Compound & Symmetry & Case & Functional & Remark & Result & observed \\
\hline
Mo$_{2}$Mn$_{3}$Si & R-3m, No. 166 & - & DFT-r2SCAN & - & states at the Fermi level per eV per atom of its element (Mo 4d) 0.66; states at the Fermi level per eV per atom of its element (Mn 3d) 0.60; states at the Fermi level per eV per atom of its element (Si 3p) 0.12 & - \\
ScGeTaO$_{6}$ & P4$_{2}$nm, No. 102 & - & DFT-r2SCAN & - & energy above hull 57 meV/atom; cohesive energy 6.53 eV/atom; density 6.64 g/cm³; formation energy with spin-orbit coupling -2.868 eV/atom & - \\
BaB$_{4}$S$_{7}$ & Pmn2$_{1}$, No. 31 & - & G0W0 with the Bethe-Salpeter equation (from r2SCAN) & - & theoretical optical gap by G0W0 and the Bethe-Salpeter equation 4.00 eV; energy of the lowest direct exciton by G0W0 and the Bethe-Salpeter equation 4.00 eV; theoretical binding energy of the exciton that the optical gap counts 0.20 eV & - \\
Ac5Ta2O12 & C2/m & - & DFT-r2SCAN & - & distance to the next valence band of its spin 2.83 eV & - \\
AgAuCl4 & C2/c & Li on Ag's site, in equilibrium with the phases into which the crystal would decompose & r2SCAN+rVV10 with HSE06 band edges & - & formation energy with Fermi level at valence band top (charge +1) -0.14 eV; formation energy with Fermi level at valence band top (charge 0) 0.09 eV & - \\
Hf2ZrIrN & Cmcm & (110) surface, 9.3 Å film & DFT-PBEsol & - & work function 3.54 eV & - \\
Cu$_{2}$CdGeTe$_{3}$S & Cm, No. 8 & Co substituting for Cu & r2SCAN+rVV10 with HSE06 band edges & further charges may be stable & unpaired electrons (charge +1) 3; unpaired electrons (charge 0) 2 & - \\
CuSeO$_{3}$ (copper selenite) & P-1, No. 2 & - & rVV10 & not the ground state & magnetic moment 0.20 μB per atom & CuSeO3 (Pnma): saturation moment per atom 0.16 μB (powder, SQUID magnetometry in 1 T) \\
Hf4C2AsS & P-6m2 & - & DFT-r2SCAN & - & shear modulus 125 GPa; Young's modulus 305 GPa; Poisson ratio 0.22; density 11.4 g/cm³; hydrostatic bulk modulus 181 GPa; universal anisotropy index 0.15 & - \\
CsCeThTe6 & Amm2 & - & r2SCAN+rVV10 & - & energy above hull 20 meV/atom; cohesive energy 4.22 eV/atom; density 6.17 g/cm³; formation energy with spin-orbit coupling -1.274 eV/atom & - \\
Sr$_{2}$Ir$_{4}$SnGe$_{3}$ & P-4m2, No. 115 & - & DFT-r2SCAN & - & shear modulus 47.0 GPa; Young's modulus 126 GPa; Poisson ratio 0.34; density 10.9 g/cm³; hydrostatic bulk modulus 132 GPa; universal anisotropy index 0.21 & - \\
Fe2AlB2 & I41/amd & elements: metals & DFT-r2SCAN & - & energy of the cheapest swap of two unlike atoms 1.93 eV & - \\
Sr$_{3}$Ag$_{7}$In$_{2}$ & R-3m, No. 166 & - & DFT-r2SCAN & - & unscreened plasma energy of free electrons 3.49 eV; lowest plasmon 8.72 eV; plasmonic quality −ε1/ε2 at 633 nm 1.4; sunlight absorbed by an opaque piece 25 %; daylight through a 10 nm film 38 %; width of hyperbolic range 0.00 eV & - \\
CuC$_{5}$H$_{6}$O$_{4}$·H$_{2}$O & P2$_{1}$/c, No. 14 & - & r2SCAN+U+rVV10 & the magnetic order is undecided & largest atomic moment 0.70 μB; lead of parallel spins over the best other order 0.0 meV per magnetic atom & - \\
La$_{12}$Ni$_{6}$Zn & Im-3, No. 204 & - & DFT-r2SCAN & - & interband ε2 (0.5 eV) 93; interband ε2 (0.75 eV) 67; interband ε2 (1 eV) 54; interband ε2 (1.25 eV) 37; interband ε2 (1.5 eV) 28; interband ε2 (2 eV) 16 & - \\
Sc$_{3}$AsSe$_{2}$ & Immm, No. 71 & - & DFT-r2SCAN & - & percent change of axes for 1 percent of volume (a) 0.33; percent change of axes for 1 percent of volume (b) 0.31; percent change of axes for 1 percent of volume (c) 0.36 & - \\
MgNb$_{2}$N$_{4}$ & P3, No. 143 & - & r2SCAN+rVV10 & the magnetic order is undecided & magnetic moment 0.01 μB per atom & - \\
Sr2PdPt3 & R-3m & - & DFT-r2SCAN & - & nearest neighbours (Pt–Pt) 2.76 Å; nearest neighbours (Pd–Pt) 2.78 Å; nearest neighbours (Sr–Pd) 3.24 Å & - \\
BaCO3 & Pmmn & N on O's site, site 4e at 0.25 0.55 0.63 & DFT-HSE06 & - & transition level above valence band (+1/0) 0.80 eV; transition level below conduction band (+1/0) 5.67 eV; transition level above valence band (0/-1) 2.78 eV; transition level below conduction band (0/-1) 3.69 eV & - \\
KZnBe$_{3}$F$_{9}$ & P-6c2, No. 188 & - & DFT-r2SCAN & - & distance to the next valence band 0.00 eV & - \\
YAl3O6 & C2/c & - & DFT-r2SCAN & - & formation energy -3.45 eV per atom & - \\
P$_{4}$Se$_{5}$ & P2$_{1}$, No. 4 & - & r2SCAN+rVV10 & - & shear modulus 8 GPa; Young's modulus 19 GPa & - \\
CaMo$_{2}$Si$_{2}$C & P4/mmm, No. 123 & - & DFT-r2SCAN & - & wavelength (dip in reflectance) 400 nm; reflectance (dip in reflectance) 42 % & - \\
half-Heusler ScAuSn & F-43m, No. 216 & H interstitial, growth conditions most conducive to defect formation & r2SCAN with HSE06 band edges & - & formation energy with Fermi level in mid gap 1.72 eV & - \\
wolframite-type scandium niobate & P2/c, No. 13 & - & DFT-HSE06 & - & static dielectric constant 24.1 & - \\
Eu$_{2}$OsH$_{6}$ & Fm-3m, No. 225 & - & DFT-r2SCAN & - & formation energy -0.67 eV per atom & - \\
Nb$_{3}$Mn & Cmcm, No. 63 & - & DFT-r2SCAN & - & elastic constant (C11) 215 GPa; elastic constant (C12) 103 GPa; elastic constant (C13) 103 GPa; elastic constant (C22) 200 GPa; elastic constant (C23) 97.4 GPa; elastic constant (C33) 201 GPa & - \\
Sr24W7SeO48 & P-1 & - & r2SCANh & - & theoretical band gap 4.37 eV & - \\
hcp Co & P63/mmc & - & DFT-PBE & - & volume 10.9 Å³ per atom & volume 11.08 Å³/atom (diffraction) \\
Ni$_{2}$CuIn$_{5}$ & Imm2, No. 44 & P = 16 GPa & r2SCAN+rVV10 & - & density of states within about 0.2 eV of the Fermi level 0.321 states/eV per atom & - \\
La$_{4}$ZnSn$_{8}$ & Pmm2, No. 25 & - & DFT-r2SCAN & - & nearest neighbours (Zn–Sn) 2.58 Å; nearest neighbours (Sn–Sn) 2.89 Å; nearest neighbours (La–Sn) 3.29 Å; nearest neighbours (La–Zn) 3.44 Å & - \\
melt-quenched amorphous Si-Al-O-N (cation ratio Si:Al = 79:21, N/(N+O) = 0.13) & - & - & DFT-r2SCAN & a learned potential made the glass & static dielectric constant 5.396 & - \\